| Formula | Symmetry | Case | Functional | Remark | Result | lab value |
|---|---|---|---|---|---|---|
| GaN (gallium nitride) | - | P_{N}–N_{i} center | r2SCAN | - | metastable transition level ε(+1/+2) measured from the VBM 0.80 eV | - |
| Ba2BiTaO6 | C2/m | Pb on Bi's site | r²SCAN with HSE06 band edges | The perfect crystal gains by a distortion that a defect or a carrier set off in another calculation, so it is probably unstable at 0 K, and these numbers are for the undistorted form | emission FWHM at 300 K for electron capture in charge state 0 0.67 eV | - |
| interface between PdAs2 and BP(001) | - | - | r2SCAN | - | interfacial energy σ 0.84 J/m² | - |
| intermetallic LaAu5Ga2Sn | No. 123 | Cu_{Ga}, site fraction 1/8 | r2SCAN | - | lattice constant a 4.546 Å; c lattice constant 8.744 Å; average distance from the impurity site to the 5 nearest atoms 2.532 Å; relative change in volume per atom -0.442 % | - |
| luzonite Ga3AlAs4 | No. 215 | - | r2SCAN | - | maximum longitudinal piezoelectric stress coefficient 0.22 C m⁻²; longitudinal d_max 1.9 pC/N; highest shear-mode piezoelectric charge coefficient 3.3 pC/N; magnitude of the piezoelectric charge constant under hydrostatic pressure 0.0 pC/N; max. longitudinal piezo voltage constant g 16.7 mV m/N; max. thickness-mode k² 0.3 % | - |
| Ni4GeVO8 | No. 119 | - | r²SCAN+U | - | mean atomic volume 10 Å3/atom | - |
| a-Si0.08B0.09C0.78N0.05 (density 3.133 g/cm³) | - | - | r²SCAN+rVV10 | a learned potential made the glass; the glass is under strong stress; this method failed its lab check; its conductivities tend to be low | Allen-Feldman thermal conductivity at 600 K 2.75 W m⁻¹ K⁻¹ | - |
| RaAl2Se4 (radium aluminum selenide) | No. 97 | - | r²SCAN+rVV10 | - | main component Vzz of the EFG tensor at Se -13.4 ×10²¹ V/m²; electric field gradient asymmetry η at the selenium nucleus 0.35 | - |
| C7H7N5S | No. 15 | - | r²SCAN+rVV10 | - | hole effective mass mh* at 5° to the [10−1] axis 3.5 m_e; hole effective mass at 20° from the normal to the bc plane 11 m_e; b-axis hole effective mass 21 m_e | - |
| CaCd3F8 (calcium cadmium fluoride) | No. 221 | - | r2SCAN | - | E(VB) − E(VB−1) 0.00 eV | - |
| KLiIn2Se4 (potassium lithium indium selenide) | No. 82 | - | HLE16 | - | effective mass of electrons 0.47 m_e | - |
| KLaTl2I6 (potassium lanthanum thallium iodide) | No. 146 | - | r2SCAN | - | lowest optical phonon frequency at Γ (imaginary shown as negative) 22.83 cm-1; direction-averaged optical dielectric constant 3.703; directionally averaged long-wavelength refractive index 1.924; linear birefringence (e-ray index minus o-ray index) -0.027 | - |
| Mg4Co7Sb6 | Im-3m | - | r2SCAN | - | L* (CIELAB colour) 76; colour parameter a* 0.00; b* value 2; colour coordinate C* (CIELAB) 2 | - |
| B33 HfPt | Cmcm | neutral Hf vacancy, 24-atom cell, Hf-rich | MACE-MPA-0 (machine-learned potential) | - | formation energy E_f 3.2 eV | - |
| W2TiTe6 (tungsten titanium telluride) | No. 187 | - | r²SCAN+rVV10 | - | mean atomic volume 27 Å3/atom | - |
| Cu2Ga2SeS3 | C2 | F on S's site, site 4c at 0.25 0.24 0.25, in the growth that favours it most | r²SCAN with HSE06 band edges | - | E_f(q = +1, EF = E_VBM) 0.61 eV; E_f(q = -1, EF = E_VBM) 3.15 eV; E_f(q = -2, EF = E_VBM) 5.68 eV; E_f(q = -3, EF = E_VBM) 7.93 eV | - |
| Cs2CuVTe4 (cesium copper vanadium telluride) | No. 29 | temperature: 300 | r2SCAN | - | max. principal κL (300 K, BTE, r2SCAN) 0.21 W m⁻¹ K⁻¹; average LTC at 300 K excluding isotope scattering, from r2SCAN Boltzmann transport calculations 0.20 W m⁻¹ K⁻¹; four-phonon contribution to the total scattering rate of heat-carrying phonons at 300 K (BTE, r2SCAN) 14.8 %; phonon mean free path at which the normalized cumulative κL reaches 0.5 (BTE with r2SCAN, T = 300 K) 10.6 nm; r2SCAN-BTE κl ∥ a at 300 K 0.19 W m⁻¹ K⁻¹; component of the lattice thermal conductivity tensor along b at 300 K (DFT-r2SCAN, BTE) 0.18 W m⁻¹ K⁻¹ | - |
| RbV(SO4)2 | R-3 | at 600 K | r²SCAN+U | - | median group speed of heat-carrying modes in the direction of best heat conduction 2.1 km s⁻¹; median τ of heat-carrying phonons along the κ_max direction 0.72 ps | - |
| Ba3SrSi8 (barium strontium silicide) | No. 164 | spin-orbit: if heavy | r²SCAN with the coupling to phonons | - | Sommerfeld coefficient γ (r2SCAN, SOC-corrected where applicable) 8.31 mJ/(mol K²) | - |
| TiOF | No. 10 | - | r²SCAN+U | - | mean atomic volume 11 Å3/atom | - |
| Ca2Pd4GeSb3 | P-4m2 | - | r2SCAN | - | width of the hyperbolic frequency range 0.00 eV; average imaginary part of the interband relative permittivity (800–2500 nm) 31 | - |
| cubic TaN(100)/tetragonal LiOH(001) junction | - | - | r²SCAN+rVV10 | - | shortest interatomic distance across the interface 1.78 Å; interfacial dipole shift 2.23 eV | - |
| tetragonal SrZrO3 | No. 140 | Li_{Sr}, Δμ at the growth limit of lowest defect ΔHf | r²SCAN with HSE06 band edges | further charges may be stable; The perfect crystal gains by a distortion that a defect or a carrier set off in another calculation, so it is probably unstable at 0 K, and these numbers are for the undistorted form | E_f(q = +1, EF = E_VBM) 1.33 eV; E_f(q = 0, EF = E_VBM) 2.03 eV; E_f(q = -1, EF = E_VBM) 3.06 eV | - |
| VNbW2O10 (vanadium niobium tungsten oxide) | No. 99 | neutral Va_{O} (next to 1 Nb), supercell of 28 atoms | r²SCAN+D3(BJ) | - | largest atomic spin magnetic moment 0.956 μB | - |
| intermetallic Mg2Rh3Ga | No. 65 | - | r2SCAN | - | width of the hyperbolic frequency range 0.00 eV; average imaginary part of the interband relative permittivity (800–2500 nm) 20 | - |
| Sc2PSe | Pmmn | - | optB86b-vdW | - | mean atomic volume 19 Å3/atom | - |
| Cs3OCl | Pnma | - | r²SCAN+rVV10 | - | shortest Cs–O distance 2.66 Å; shortest Cs–Cl distance 3.52 Å | - |
| antimonselite (Sb2Se3) | - | -1% uniaxial deformation along [001] | MACE-MPA-0+D3(BJ) (machine-learned potential) | without LO-TO splitting | ω_max(Γ) 202 cm-1 | unstrained Sb2Se3 (orthorhombic Pbnm, Pnma): highest zone-centre phonon = 213.3 cm⁻¹ (single crystal, Raman spectroscopy) |
| Ag2GeTe3 (110) | No. 36 | 19.8 Å thick | HSE06 | - | average nearest-neighbor distance ⟨dNN⟩ 2.627 Å; slab thickness between the outermost nuclei 18.51 Å; minimum atomic pair distance r_min 2.484 Å | - |
| Na4Ce3YS8 | R-3m | - | r2SCAN | - | shortest Y–S distance 2.78 Å; shortest Ce–S distance 2.85 Å; shortest Na–S distance 2.94 Å | - |
| intermetallic CoNi2 | No. 12 | - | r2SCAN | - | main component Vzz of the EFG tensor at Co -1.48 ×10²¹ V/m²; electric field gradient asymmetry η at the cobalt nucleus 0.89; magnitude of the Co quadrupole coupling constant 15.0 MHz; highest-frequency Co NQR line 2.95 MHz | - |
| TiMoC2 (titanium molybdenum carbide) | No. 166 | Nb_{Mo}, site fraction 1/7 | r2SCAN | - | lattice constant a 3.064 Å; c lattice constant 15.18 Å; average distance from the impurity site to the 6 nearest atoms 2.192 Å; relative change in volume per atom 0.748 % | - |